## scandium indium aluminum nitride (ScIn₂AlN₄) [R3m], +2% equibiaxial strain in (0001), other strain components zero
GW (G0W0 from PBEsol) results
calculated minimum direct energy gap: 2.257 eV

## LaSH [P6̄m2]
HSEsol results
calculated minimum direct energy gap: 3.291 eV
mh* (harmonic average over directions): 0.367 m₀

## MgZnO2 [P-4m2]
HSE06 hybrid DFT results
calculated minimum direct energy gap: 3.436 eV
measured: MgZnO2 (alloy, P63mc): band gap 4.5 eV (film)

## rhombohedral aluminium carbide, sheared by +2.25% between the [11̄00] and [0001] axes
HSE06 hybrid DFT results
calculated minimum direct energy gap: 2.915 eV

## GaBAs₂ [P3m1], (112̄0) slab, 3.7 Å thin film
HSE06 hybrid DFT results
calculated minimum direct energy gap: 2.015 eV

## Hf₂N₂Se [P6₃/mmc]
vdW-DF3-opt1 results
calculated minimum direct energy gap: 1.835 eV

## Al₃B₄P₅As₂ [Imm2], -0.75% (010) biaxial strain
HSE06 hybrid DFT results
calculated minimum direct energy gap: 0.352 eV

## InGaS2Se [Cm]
DFT (PBEsol) results
calculated minimum direct energy gap: 0.348 eV

## francium rubidium hydride (Fr₂RbH₃) [I4/mmm], -1% (100) biaxial strain
WC results
calculated minimum direct energy gap: 1.989 eV

## YGe₂TaO₈ [I4̄m2], with the lattice vectors of ScGe₂TaO₈
DFT (PBEsol) results
calculated minimum direct energy gap: 3.945 eV

## potassium lithium selenide (KLiSe) [P4/nmm], under an applied pressure of 1.5 GPa
PBEsol+D3(BJ) results
calculated minimum direct energy gap: 3.101 eV

## β-Zn2V2O7 [C2/m]
r2SCAN meta-GGA results
calculated minimum direct energy gap: 2.511 eV

## chalcopyrite silver aluminium telluride, under an applied pressure of 3 GPa
DD-r2SCANH results
calculated minimum direct energy gap: 2.516 eV
measured: AgAlTe2 (I-42d) at ambient pressure: band gap 2.27 eV (300 K, room-temperature measurement quoted from Tell et al.)

## scandium aluminum nitride (ScAl₅N₆) [P4̄m2], -0.8% (110) biaxial strain
MS1 results
calculated minimum direct energy gap: 3.155 eV

## Ca3CdO4 [Pmmm], -0.5% biaxial strain in the (001) plane
v2-sregTM results
calculated minimum direct energy gap: 2.888 eV

## Cu₂CdSiO₄ [C2/m]
PBE0 results
calculated minimum direct energy gap: 3.466 eV
isotropic shear modulus μ (Hill approximation): 51.22 GPa
E_Hill: 138.0 GPa
νH: 0.347
longitudinal sound velocity vl (polycrystalline): 6.077 km/s
shear sound speed (polycrystalline): 2.943 km/s

## SbOF [Pna21]
DFT (PBEsol) results
calculated minimum direct energy gap: 3.770 eV

## sulfur mononitride (NS) [P2₁/c]
HSE06+D3 results
remark: doubtful: a label or description may not fit the structure that was computed
calculated minimum direct energy gap: 3.976 eV

## phosphorus pentachloride (PCl₅) [P2₁/c]
HSE06+D3 results
calculated minimum direct energy gap: 4.101 eV

## cadmium(II) sulfide (CdS) [R3m], +2.25% (0001) biaxial strain
HSE06 hybrid DFT results
calculated minimum direct energy gap: 2.053 eV
strain energy per atom: 7.759 meV atom⁻¹
average in-plane stress (tensile positive): 2.133 GPa
measured: unstrained CdS (greenockite, P63mc): band gap 2.4 eV

## BaCaGeS₄ [P2₁/m], -3% axial strain along [100] at fixed cross-section
GW (G0W0 from r2SCAN) results
calculated minimum direct energy gap: 4.452 eV

## Zr₂N₂Te [P6₃/mmc], (112̄0) slab, 3.7 Å thin film
r2SCAN meta-GGA results
calculated minimum direct energy gap: 1.273 eV

## sodium metaborate (NaBO₂) [Cmc2₁], [010] axis strained uniaxially by -1.5%
GLLB-SC results
calculated minimum direct energy gap: 8.748 eV

## barium lanthanum oxide (BaLa₂O₄) [Cmcm], [100] axis strained uniaxially by +0.75%
SCAN results
calculated minimum direct energy gap: 3.126 eV

## SrZrO₂Te [P4mm]
WC results
calculated minimum direct energy gap: 1.734 eV

## Ga₂Al₃P₄As [Imm2], under an applied pressure of 2 GPa
HSE06 hybrid DFT results
calculated minimum direct energy gap: 2.220 eV

## titania (TiO₂) [Pmmn]
MS1 results
calculated minimum direct energy gap: 3.588 eV
measured: TiO2 (anatase, I41/amd): smallest direct gap 3.5 eV

## CdZn₄S₂Te₃ [R3m]
WC results
calculated minimum direct energy gap: 0.495 eV

## wulfenite (lead(II) molybdate), under an applied pressure of 3 GPa
DFT (PBEsol) results
calculated minimum direct energy gap: 2.526 eV

## Ac₂NOCl [P3m1]
HSE06 hybrid DFT results
calculated minimum direct energy gap: 3.401 eV

## calcium lithium arsenide (CaLiAs) [P6̄m2]
DFT-LDA results
calculated minimum direct energy gap: 1.069 eV

## AgInOS [P2₁/c]
evGW0@r2SCAN results
calculated minimum direct energy gap: 1.321 eV
median energy of optical transitions: 5.873 eV